DFT-r2SCAN gives Y₆As₂P₃Se [C2/m, #12] an energy above hull of 4 meV/atom, a cohesive energy of 5.53 eV/atom, a states at Fermi level of 0.16 per eV per atom, an unenhanced Sommerfeld coefficient of 4.6 mJ/(mol K²) and a density of 5.00 g/cm³.
DFT-r2SCAN gives RbY₃F₁₀ (rubidium yttrium fluoride) [Fm-3m, #225] a vibrational entropy (50 K) of 25 J/(mol K), a vibrational entropy (100 K) of 92 J/(mol K), a vibrational entropy (200 K) of 238 J/(mol K), a vibrational entropy (298 K) of 353 J/(mol K), a vibrational entropy (600 K) of 578 J/(mol K) and a vibrational entropy (1000 K) of 753 J/(mol K).
DFT-r2SCAN predicts that Sc₂GaAl₃ intermetallic [Pmm2, #25] has an energy above hull of 34 meV/atom, a cohesive energy of 4.15 eV/atom, a states at Fermi level of 0.36 per eV per atom, an unenhanced Sommerfeld coefficient of 5.04 mJ/(mol K²) and a density of 3.71 g/cm³.
In the lab, unstrained V3Ga (A15, Pm-3n) shows a Sommerfeld coefficient of 96 mJ/(mol K²). PBEsol+DMFT predicts that A15 V3Ga [Pm-3n] (+3% biaxial strain in the (001) plane) has an electronic heat capacity coefficient γ of 19.764 mJ/(mol K²).
DFT-r2SCAN gives InSiO₃ [P-31m, #162] a vibrational entropy (50 K) of 4.5 J/(mol K), a vibrational entropy (100 K) of 17.5 J/(mol K), a vibrational entropy (200 K) of 47.0 J/(mol K), a vibrational entropy (298 K) of 75.5 J/(mol K), a vibrational entropy (600 K) of 144.0 J/(mol K) and a vibrational entropy (1000 K) of 203.0 J/(mol K).
DFT-r2SCAN gives scandium monoselenide (ScSe) [P6₃/mmc, #194] an energy above hull of 0.0 meV/atom, a cohesive energy of 5.11 eV/atom, a states at Fermi level of 0.45 per eV per atom, an unenhanced Sommerfeld coefficient of 2.10 mJ/(mol K²) and a density of 5.05 g/cm³.
DFT-r2SCAN gives Cu₂Ag₂Zn₃ intermetallic [C2/m, #12] an energy above hull of 66 meV/atom, a cohesive energy of 2.59 eV/atom, a states at Fermi level of 0.26 per eV per atom, an unenhanced Sommerfeld coefficient of 4.34 mJ/(mol K²) and a density of 9.07 g/cm³.
r2SCAN+rVV10 predicts that amorphous Zn₀.₄₆In₀.₂₆Hf₀.₁₅Ga₀.₁₃O₁.₃₄ (remark: a learned potential made the glass) has a vibrational entropy at 300 K of 2.69 k_B per atom and a zero-point energy of 61.1 meV/atom.
DFT-r2SCAN predicts that Ti₂Co₂Sn intermetallic [Cmmm, #65] has an energy above hull of 128 meV/atom, a cohesive energy of 4.68 eV/atom, a states at Fermi level of 0.60 per eV per atom, an unenhanced Sommerfeld coefficient of 7.05 mJ/(mol K²), a density of 7.12 g/cm³ and a formation energy with spin-orbit coupling of -0.267 eV/atom.
DFT-r2SCAN gives Ti₅SiB₂ [I4/mcm, #140] an energy above hull of 45 meV/atom, a cohesive energy of 5.74 eV/atom, a states at Fermi level of 0.67 per eV per atom, an unenhanced Sommerfeld coefficient of 12.64 mJ/(mol K²) and a density of 4.47 g/cm³.
PBEsol+DMFT gives Hf3Mn2Pd [P4/mmm] an electronic heat capacity coefficient γ of 11.622 mJ/(mol K²).
PBEsol+DMFT gives the (110) facet of CoAg₃Zn₄ intermetallic [P4/mmm, #123] (8.0 Å thick film) an electronic heat capacity coefficient γ of 34.256 mJ/(mol K²).
PBEsol+DMFT predicts that Ti3Pt12Cu [P4/mmm] (on the lattice of Mn3Pt12Cu) has an electronic heat capacity coefficient γ of 25.94 mJ/(mol K²).
r2SCAN, harmonic, at constant volume gives Y₄HfN₅ (yttrium hafnium nitride) [I4, #79] a harmonic heat capacity at 298 K by r2SCAN of 204 J/(mol K).
As measured, BeO (P63mc) has a linear thermal expansion coefficient of 6.8 10⁻⁶/K (298 to 573 K, 99% BeO ceramic), a linear thermal expansion coefficient of 8.5 10⁻⁶/K (in the basal plane, 301 to 1022 K), a linear thermal expansion coefficient of 6.7 10⁻⁶/K (along c, 301 to 747 K), a Grüneisen parameter of 1.19 (298 K) and a heat capacity of 25.6 J/(mol K) (298.15 K, evaluated compilation). PET-OMAD-S (machine-learned potential) predicts that beta-beryllium oxide (BeO) has a lowest optical phonon at the zone centre (negative if imaginary) of 163.1 cm⁻¹, a mean linear thermal expansion coefficient at 300 K of 4.534 10⁻⁶/K, a thermal expansion coefficient across the c axis at 300 K of 0.498 10⁻⁶/K, a thermal expansion coefficient along the c axis at 300 K of 12.61 10⁻⁶/K, a mean Grüneisen parameter at 300 K of 0.873 and a heat capacity at constant pressure at 300 K of 26.60 J/(mol K).
PBEsol+DMFT gives Pt₃V₂S₃Se₇ [P3m1, #156] an electronic heat capacity coefficient γ of 107.47 mJ/(mol K²).
DFT-r2SCAN gives Ta2Ni9Zn [P4/mmm] an energy above hull of 8 meV/atom, a cohesive energy of 5.22 eV/atom, a states at Fermi level of 0.10 per eV per atom, an unenhanced Sommerfeld coefficient of 3.0 mJ/(mol K²), a density of 11.34 g/cm³ and a formation energy with spin-orbit coupling of -0.289 eV/atom.
DFT-r2SCAN predicts that AuSn₄ alloyed with In at 6 of 16 Sn positions has a volume change on forming from the elements of 0.0117 %, a heat of formation of -0.116 eV/atom and an energy above competing phases of 0.051 eV/atom.
PBEsol+DMFT gives Hf6MnP2 [P-62m] an electronic heat capacity coefficient γ of 32.130 mJ/(mol K²).
PET-OMAD-S (machine-learned potential) predicts that sulvanite-type copper vanadium telluride (Cu3VTe4) [P-43m, #215] has a mean linear thermal expansion coefficient at 300 K of 6.974 10⁻⁶/K, a mean Grüneisen parameter at 300 K of 0.402, a heat capacity at constant pressure at 300 K of 190.08 J/(mol K) and an entropy at 298.15 K of 312.40 J/(mol K).
DFT-r2SCAN predicts that La₃Ag₃Au intermetallic [Imm2, #44] has an energy above hull of 48 meV/atom, a cohesive energy of 3.82 eV/atom, a states at Fermi level of 0.81 per eV per atom, an unenhanced Sommerfeld coefficient of 13.37 mJ/(mol K²), a density of 8.23 g/cm³ and a formation energy with spin-orbit coupling of -0.423 eV/atom.
DFT-r2SCAN predicts that Sc5CCl8 [C2/m] has an energy above hull of 5 meV/atom, a cohesive energy of 4.85 eV/atom, a states at Fermi level of 0.31 per eV per atom, an unenhanced Sommerfeld coefficient of 10.1 mJ/(mol K²) and a density of 2.94 g/cm³.
DFT-r2SCAN gives Mg₃Bi intermetallic [Pm-3m, #221] an energy above hull of 94 meV/atom, a cohesive energy of 1.96 eV/atom, a states at Fermi level of 0.37 per eV per atom, an unenhanced Sommerfeld coefficient of 3.48 mJ/(mol K²), a density of 4.88 g/cm³ and a formation energy with spin-orbit coupling of -0.084 eV/atom.
r2SCAN+U gives In₂AlCrO₆ (indium aluminum chromium oxide) [R3, #146] a vibrational entropy (50 K) of 7 J/(mol K), a vibrational entropy (100 K) of 32 J/(mol K), a vibrational entropy (200 K) of 100 J/(mol K), a vibrational entropy (298 K) of 164 J/(mol K), a vibrational entropy (600 K) of 311 J/(mol K) and a vibrational entropy (1000 K) of 432 J/(mol K).
Experiment gives NiS2 (Pa-3) a heat capacity of 70.6 J/(mol K) (298 K) and a standard entropy of 72 J/(mol K) (298 K). DFT-r2SCAN predicts that pyrite-type NiS2 [Pa-3] has a lowest optical phonon at the zone centre (negative if imaginary) of 136.2 cm⁻¹, a mean linear thermal expansion coefficient at 300 K of 11.84 10⁻⁶/K, a mean Grüneisen parameter at 300 K of 1.537, a heat capacity at constant pressure at 300 K of 69.48 J/(mol K) and an entropy at 298.15 K of 78.99 J/(mol K).
DFT-r2SCAN gives Mn₅PdPt₆ intermetallic [Immm, #71] an energy above hull of 0.0 meV/atom, a cohesive energy of 5.19 eV/atom, a states at Fermi level of 0.39 per eV per atom, an unenhanced Sommerfeld coefficient of 11.2 mJ/(mol K²), a density of 14.52 g/cm³ and a formation energy with spin-orbit coupling of -0.646 eV/atom.
PBEsol+DMFT gives ScMoO₂ (scandium molybdenum oxide) [R-3m, #166] an electronic heat capacity coefficient γ of 6.944 mJ/(mol K²).
DFT-r2SCAN predicts that Sc₃CSe₂ [C2/m, #12] has an energy above hull of 0.0 meV/atom, a cohesive energy of 5.67 eV/atom, a states at Fermi level of 0.36 per eV per atom, an unenhanced Sommerfeld coefficient of 5.16 mJ/(mol K²) and a density of 4.77 g/cm³.
PBEsol+DMFT gives TiOsFeAl intermetallic [F-43m, #216] (+3.6% equibiaxial strain in (001)) an electronic heat capacity coefficient γ of 13.548 mJ/(mol K²).
r2SCAN+U predicts that Sr2CoReO6 [R-3] has an energy above hull of 0.0 meV/atom, a states at Fermi level of 0.11 per eV per atom, an unenhanced Sommerfeld coefficient of 2.5 mJ/(mol K²), a density of 6.94 g/cm³ and a formation energy with spin-orbit coupling of -2.427 eV/atom.
DFT-r2SCAN gives AgMn₂Se₄ (silver manganese selenide) [Fd-3m, #227] an energy above hull of 0.0 meV/atom, a cohesive energy of 3.37 eV/atom, a states at Fermi level of 0.38 per eV per atom, an unenhanced Sommerfeld coefficient of 6.30 mJ/(mol K²) and a density of 5.70 g/cm³.
r2SCAN+rVV10 predicts that K₃Y₂ScS₆ (potassium yttrium scandium sulfide) [C2/m, #12] has a vibrational entropy (50 K) of 28 J/(mol K), a vibrational entropy (100 K) of 108 J/(mol K), a vibrational entropy (200 K) of 259 J/(mol K), a vibrational entropy (298 K) of 366 J/(mol K), a vibrational entropy (600 K) of 566 J/(mol K) and a vibrational entropy (1000 K) of 718 J/(mol K).